monoclinic Hf2RhAu6 in C2/m, No. 12 was studied in r²SCAN, where its unscreened plasma energy of free electrons equals 3.87 eV, its least unscreened plasma energy over polarisations equals 3.13 eV, its lowest plasmon equals 11.72 eV, its sunlight absorbed by an opaque piece equals 46 %, its daylight through a 10 nm film equals 21 % and its width of hyperbolic range equals 0.00 eV.
Within r²SCAN+U, triclinic Mn2FeAlO6 in P1, No. 1 is found to have a field gradient Vzz (Fe) of 3.06 ×10²¹ V/m², a field gradient's asymmetry (Fe) of 0.96, a field gradient Vzz (Al) of 0.89 ×10²¹ V/m², a field gradient's asymmetry (Al) of 0.88, a quadrupole coupling size (Al) of 3.16 MHz and a highest NQR line (Al) of 0.853 MHz.
monoclinic C8H6N3NaO2 in C2/c, No. 15 was studied in HSE, where its theoretical band gap equals 4.06 eV.
Experimentally, Pb5Ge3O11 (P3) has a C11 of 67.8 GPa (298 K, ultrasonic pulse superposition), a C12 of 25.2 GPa (298 K, ultrasonic pulse superposition), a C13 of 17.9 GPa (298 K, ultrasonic pulse superposition), a C33 of 93 GPa (298 K, ultrasonic pulse superposition) and a C44 of 22.4 GPa (298 K, ultrasonic pulse superposition). trigonal Pb5Ge3O11 in P3, No. 143 was studied in r²SCAN, where its elastic constant (C11) equals 68.2 GPa, its elastic constant (C12) equals 25.5 GPa, its elastic constant (C13) equals 16.2 GPa, its elastic constant (C33) equals 85.7 GPa, its elastic constant (C44) equals 20.3 GPa and its elastic constant (C14) equals 0.0 GPa.
Within r²SCAN with HSE06 band edges, a substitutional Li impurity at the Zn site in tetragonal Mg3ZnO4 in P4/mmm, No. 123 (at the allowed chemical potentials that minimize its formation energy) (remark: further charges may be stable) is found to have a formation energy with Fermi level at valence band top (charge -1) of 1.32 eV.
tetragonal Al4CN2O in I-42m, No. 121 (at 9 GPa) was studied in PET-OMAD-S (machine-learned potential), where its mean lattice thermal conductivity at 300 K equals 120.8 W/(m K), its lattice thermal conductivity across the c axis at 300 K equals 123.0 W/(m K), its lattice thermal conductivity along the c axis at 300 K equals 116.4 W/(m K) and its mean lattice thermal conductivity at 300 K with a single isotope of each element equals 121.0 W/(m K).
monoclinic YbIrF7 in P2_1, No. 4 was studied in r²SCAN, where its mean electron mass equals 45.00 electron masses.
Within HSE, tetragonal VGe2 in I4/mmm, No. 139 is found to have a lowest optical phonon at the zone centre (negative if imaginary) of 169.5 cm⁻¹.